DFT results

| Compound | Symmetry | System | Theory | Remark | Result | measured |
|---|---|---|---|---|---|---|
| Ba2AuSe | Pmmn | - | r2SCAN+rVV10 | - | elastic constant C44 11.8 GPa; elastic constant C55 24.9 GPa; elastic constant C66 10.5 GPa | - |
| Co2RhNi2Al5 | Amm2 | +1% (010) biaxial strain, out-of-plane dimension fixed | r2SCAN meta-GGA | doubtful: the k-mesh, or the interpolation on it, may be too coarse | density of states within about 0.2 eV of the Fermi energy 0.515 states/eV per atom | - |
| Y2SSe2 | R-3m | - | r2SCAN+D3(BJ) | - | m_e* 0.61 m₀ | - |
| BiMn3(BO3)4 | C2 | at 600 K | r2SCAN+U | - | wavenumber below which vibrational modes carry 50% of the heat current 73 cm-1; wavenumber below which vibrational modes carry 90% of the heat current 400 cm-1 | - |
| VMnAl2 | P4/mmm | ε_biax = +3% in the (001) plane | DFT (PBEsol) | - | perpendicular strain ε_⊥ along the (001) normal -4.708 % | - |
| CuInHfSe4 | Imma | neutral In vacancy, 28-atom simulation cell, with respect to the elemental phases | r2SCAN meta-GGA | - | formation enthalpy 3.19 eV | - |
| La2NiRh4P3 | P-4m2 | - | r2SCAN meta-GGA | - | bulk modulus B_0 161 GPa | - |
| Ag3Sn3Se8 | R-3m | - | r2SCAN+rVV10 | - | density of states at the Fermi energy including spin-orbit interaction 0.48 per eV per atom | - |
| BaIn2As2O7 | R32 | - | r2SCAN meta-GGA | - | E(VB) − E(VB−1) 0.00 eV | - |
| MnTi2SbO8 | Cmmm | at a temperature of 300 K | r2SCAN+U | - | cubic anharmonic force as a percentage of the harmonic force at classical thermal displacements 14; 4ph percentage of the scattering rate of heat-carrying modes 6; coherences' conductivity κ_C as a percentage of total lattice thermal conductivity 6 | - |
| Pnma LaLuO3(001) on Fm-3m Ni(110) | - | - | r2SCAN+rVV10 | an idealized interface; this method failed its lab check | inverse interfacial capacitance density including ionic relaxation 0.3 m²/F; interface contribution to EOT (relaxed ions) 0.1 Å | - |
| Ge6SiC | Cm | (010) surface, 5.6 Å film | HISS | - | E_vac − E_F 5.19 eV | - |
| Ti12Sn3Sb | Pmmm | 121Sb Mössbauer spectrum | r2SCAN meta-GGA | - | δ(Sb) relative to InSb 2.86 mm/s; Sb quadrupole coupling constant -0.01 mm/s; EFG V_zz (Sb) 0.024 ×10²¹ V/m²; asymmetry parameter η of the Sb EFG tensor 0.57 | - |
| Ca2Ni16Zn | R3m | - | r2SCAN meta-GGA | - | shear modulus of elasticity 79.2 GPa; Young modulus 202 GPa; Poisson's ratio 0.28; density ρ 7.61 g/cc; bulk modulus (K) 151 GPa; universal anisotropy index A^U 0.05 | - |
| YPt8 | I4/mmm | - | r2SCAN meta-GGA | - | shear modulus of elasticity 76 GPa; Young modulus 204 GPa | - |
| La4CuZnRh2O12 | P-1 | - | r2SCAN+U | - | formation energy relative to the convex hull 4 meV atom⁻¹; density ρ 7.22 g/cc | - |
| Ru2Te3Se | Pm | - | r2SCAN+rVV10 | - | EFG V_zz (Se) -13.3 ×10²¹ V/m²; asymmetry parameter η of the Se EFG tensor 0.55 | - |
| Ta3Sn2PbSe6 | P-62m | - | r2SCAN meta-GGA | - | density of states within about 0.4 eV of the Fermi energy 0.407 states/eV per atom; largest normal-mode wavenumber at the simulation cell's Brillouin-zone center 276.6 cm-1; E_mix (ref. TaSnSe2 and TaPbSe2, both P-6m2) 2.017 meV atom⁻¹ | - |
| Pt3Se4Te2 | Cm | - | rev-vdW-DF2 | - | heat of formation -0.37 eV per atom | - |
| Sc3Pd2 | P4/mmm | - | r2SCAN meta-GGA | - | volume dependence of the magnetic moment, ∂ln m/∂ln V -0.48; bulk modulus (K) 95.3 GPa | - |
| W(111)/BiOI monolayer contact | - | - | r2SCAN+rVV10 | the sheet didn't stay whole | unrelaxed work of adhesion 0.903 J/m^2; interfacial spacing 2.544 Å; WF of the contact 4.292 eV; change in E_vac after adding the 2D layer -0.147 eV | - |
| Ta2Cu | I4/mcm | - | r2SCAN meta-GGA | - | elastic constant C11 332 GPa; elastic constant C12 148 GPa; elastic constant C13 158 GPa; elastic constant C33 325 GPa; elastic constant C44 102 GPa; elastic constant C66 123 GPa | - |
| Ba2EuCl7 | P2_1/c | - | r2SCAN+rVV10 | - | computed bandgap 0.20 eV | - |
| Rb2FeF5 | Pnma | - | r2SCAN+U | - | Rb root mean square displacement (1D RMSD) at 0 K 0.051 Å; Fe root mean square displacement (1D RMSD) at 0 K 0.042 Å; F root mean square displacement (1D RMSD) at 0 K 0.070 Å | - |
| Hf3S3Se2Te | P3m1 | - | r2SCAN+D3(BJ) | - | unit-cell parameter a 3.720 Å; c-axis length 18.48 Å; density ρ 6.875 g/cc; mean distance to the closest neighbouring atom 2.620 Å; shortest Se–X distance (X in the first shell) 2.659 Å; distance from selenium to the furthest atom in its first coordination sphere 2.663 Å | - |
| TiVWAl | F-43m | - | HSE06 hybrid DFT | - | computed bandgap 0.00 eV | - |
| Sr2IrAgN | P4/mmm | - | r2SCAN meta-GGA | - | shear modulus of elasticity 39.0 GPa; Young modulus 99.6 GPa; Poisson's ratio 0.28; density ρ 7.28 g/cc; bulk modulus (K) 64.2 GPa; universal anisotropy index A^U 2.7 | - |
| SnTaO3 | C2 | ε_biax = +1.6% in the (100) plane | r2SCAN meta-GGA | - | V/N 17.1 Å3/atom | unstrained SnTaO3 (Pm-3m): volume = 11.68 Å³/atom (diffraction) |
| BaAg2GeSe2S2 | C2 | - | r2SCAN+SOC | The undoped crystal's own electrons and holes change the coefficient by 10 μV/K or more up to 10¹⁸ per cm³ at 900 K, and the second set's often at heavier doping and lower temperature too. Those values hang on the gap, and on giving electrons and holes the same relaxation time. r2SCAN usually makes a gap too narrow. HSE06 gives these bands a gap of 1.29 eV | Seebeck coefficient S of the undoped material in its most conductive direction at 600 K -36 uV/K; Seebeck coefficient S of the undoped material in its most conductive direction at 900 K -24 uV/K; intrinsic Seebeck coefficient along the second most conductive axis at 600 K 29 uV/K; intrinsic Seebeck coefficient along the second most conductive axis at 900 K 28 uV/K; intrinsic thermopower along the third most conductive direction at 600 K -242 uV/K; intrinsic thermopower along the third most conductive direction at 900 K -169 uV/K | - |
| Cs3SnF7 | P4/mbm | - | r2SCAN meta-GGA | - | distance between the nearest tin and fluorine atoms 1.97 Å; distance between the nearest cesium and fluorine atoms 2.95 Å | - |
| Mg2AlSbO6 | R3 | - | r2SCAN meta-GGA | - | formation energy relative to the convex hull 33 meV atom⁻¹; energy of cohesion 5.25 eV per atom; density ρ 4.87 g/cc; formation energy E_f calculated with spin–orbit coupling (SOC) -2.582 eV per atom | - |
| glassy Zr0.66Hf0.18Mg0.16O1.84 | - | - | r2SCAN meta-GGA | a learned potential made the glass | low-frequency dielectric constant 20.804 | - |